Simulation summary

[HSE06] orthorhombic Sn₂LiN₃ in Cmc2₁: cell volume per atom = 14.0 Å^3/atom
[PBEsol] trigonal AlGa₂N₂P in P3m1, pressurized to 15 GPa: cell volume per atom = 12.5 Å^3/atom
[r²SCAN] tetragonal ZnPt₄ in I4/m: cell volume per atom = 15.0 Å^3/atom
[r²SCAN] orthorhombic Ga₃InPt₂ in Pmc2₁: cell volume per atom = 17.0 Å^3/atom
[r²SCAN] rhombohedral RbScSe₂O₆ in R-3: cell volume per atom = 16.4 Å^3/atom [experiment: RbScSe2O6 (P63mc): volume 16.57 Å³/atom (298 K, diffraction)]
[PBEsol] monoclinic NbTaLa₂O₈ in C2, under biaxial strain of -2.25% in the (100) plane: cell volume per atom = 13.1 Å^3/atom
[r²SCAN] monoclinic Sn₃PdY₂ in Cm: cell volume per atom = 24.2 Å^3/atom
[r²SCAN] monoclinic Cu₄PtMn in C2/m: cell volume per atom = 12.7 Å^3/atom
[r²SCAN] orthorhombic GaPd₃Sc in Cmcm: cell volume per atom = 15.7 Å^3/atom
[PBEsol] monoclinic CuSrBaSi₂O₇ in P2₁: cell volume per atom = 14.4 Å^3/atom
[r²SCAN] orthorhombic V₄GeC₂ in Cmcm: cell volume per atom = 11.2 Å^3/atom
[SevenNet-l3i5 (machine-learned potential)] rhombohedral Al₄CuCoTi₂ in R-3m, under biaxial strain of +0.5% in the (11-20) plane: cell volume per atom = 14.1 Å^3/atom
[r²SCAN+U] monoclinic FeLiP₂O₇ in C2: cell volume per atom = 10.6 Å^3/atom [experiment: FeLiP2O7 (P21): volume 11.60 Å³/atom (diffraction)]
[r²SCAN] tetragonal Sn₄ZnAg₃Ca₂ in P-4m2: cell volume per atom = 23.9 Å^3/atom
[r²SCAN] trigonal Pd₂LaSrAs₂ in P-3m1: cell volume per atom = 23.1 Å^3/atom
[SevenNet-l3i5 (machine-learned potential)] orthorhombic La₂AgO₃H in Immm: cell volume per atom = 14.8 Å^3/atom
[PBE0] tetragonal FeCuSe₂ in P-42m: cell volume per atom = 22.8 Å^3/atom [experiment: FeCuSe2 (P-42c): volume 21.12 Å³/atom (diffraction)]
[SevenNet-l3i5 (machine-learned potential)] orthorhombic Al₂NiCo₂IrMn₂ in Imma: cell volume per atom = 12.5 Å^3/atom
[r²SCAN] AcHg2F8 in I422: cell volume per atom = 17.4 Å^3/atom
[SevenNet-0+D3(BJ) (machine-learned potential)] triclinic C₇H₅NO₅ in P-1: cell volume per atom = 10.3 Å^3/atom [experiment: volume 9.91 Å³/atom (120 K, diffraction)]
[r²SCAN+rVV10] orthorhombic SbSeI in Pnma: cell volume per atom = 32.0 Å^3/atom [experiment: volume 31.15 Å³/atom (diffraction)]
[PET-OMAD-S (machine-learned potential)] trigonal Sn₇In₂ in P-31m, under biaxial strain of +0.5% in the (0001) plane: cell volume per atom = 26.3 Å^3/atom
[r²SCAN] brannerite-type V₂ZnO₆ in C2/m, under biaxial strain of +3% in the (010) plane: cell volume per atom = 11.4 Å^3/atom [experiment: unstrained V2ZnO6 (C2): volume 11.07 Å³/atom (diffraction)]
[PBEsol] monoclinic AgCo₄Rh₃ in Cm: cell volume per atom = 12.5 Å^3/atom